- rhombohedral tantalum telluride TaTe2 [R3m], at p = 6 GPa: vdW-DF3-opt2 mean density of states in a window of roughly ±0.2 eV centred on E_F 0.848 states/eV per atom, Fermi velocity averaged over the Fermi surface 2.755 10⁵ m/s
- monoclinic La2O2(CO3) [C2/c]: r²SCAN E_hull 0.0 meV atom⁻¹, atomisation energy per atom 6.76 eV/atom, density ρ 5.34 g/cm3
- orthorhombic zirconium iron germanide ZrFe5Ge [Pmn2_1]: r²SCAN density ρ 7.48 g/cm3, decomposition energy ΔE_d (compound minus competing phases) 184 meV atom⁻¹, atomisation energy per atom 4.78 eV/atom, total DOS at the Fermi energy 0.64 per eV per atom
- cubic Am2Ge2O7 [Fd-3m]: r²SCAN formation energy -2.52 eV/atom
- C4H14B5NO11 [P-1]: r²SCAN+rVV10 V/N 8.7 Å^3/atom; vs experimental value: volume = 9.13 Å³/atom (120 K, diffraction)
- triclinic Ti4CO5 [P-1], neutral O vacancy (site 1 of 3), 30-atom supercell, referenced to the pure elements: GGA-PBEsol E_form 5.35 eV
- hexagonal intermetallic Mg3Zr4 [P6_3/m]: r²SCAN g(E_F) 0.79 per eV per atom
- hexagonal scandium manganese arsenide Sc6MnAs2 [P-62m]: r²SCAN local magnetic moment on Mn -3.28 Bohr magnetons
- orthorhombic V2W2CN3 [Fmm2], O on the N site (next to 4 V and 2 W), 1 out of 9: optPBE-vdW (remark: doubtful: it includes the strain energy of another functional's geometry) substitution energy -0.75 eV
- tetragonal intermetallic Ta2RhPt [P4/mmm]: r²SCAN CIELAB lightness L* 82, colour parameter a* -4, CIELAB b* 3, CIELAB chroma C* 5
- orthorhombic barium gallium telluride BaGa4Te7 [Pmn2_1]: r²SCAN+rVV10 E_hull 24 meV atom⁻¹, atomisation energy per atom 3.34 eV/atom, density ρ 5.53 g/cm3, formation energy with SOC -0.672 eV/atom
- tetragonal lithium tantalum oxide LiTaO3 [P4mm]: r²SCAN elastic stiffness C11 354 GPa, elastic stiffness C12 52.3 GPa, elastic stiffness C13 99.0 GPa, elastic stiffness C33 216 GPa, elastic stiffness C44 48.1 GPa, elastic stiffness C66 104 GPa
- orthorhombic silver fluoride AgF2 [Pbcn], calculated at 300 K: r²SCAN+rVV10 phonon thermal conductivity 1.6 W/m-K, isotopically pure lattice thermal conductivity 1.6 W/m-K, phonon thermal conductivity κ_ph in grains of size 100 nm 1.4 W/m-K, thermal diffusivity of the lattice 0.55 mm²/s, volumetric heat capacity at constant volume 2.87 MJ/(m³ K), heat-capacity-weighted anharmonic phonon linewidth as a percentage of frequency 4.4
- tetragonal titanium manganese selenide TiMnSe8 [P422]: HSE mean density of states in a window of roughly ±0.2 eV centred on E_F 0.105 states/eV per atom
- KVP2S7 [C2]: r²SCAN computed E_g^dir 0.88 eV
- monoclinic La5B2N6 [C2/m]: r²SCAN electron-phonon coupling parameter λ_ep 0.24, relative contribution of the three lowest phonon branches to λ 8 %, superconducting transition temperature 0.00 K, superconducting critical temperature T_c (anisotropic calculation) 0.00 K, renormalized Sommerfeld coefficient γ_0(1 + λ_ep) 3.5 mJ/(K² mol of formula units), density of states at the Fermi level for both spins 0.09 per eV per atom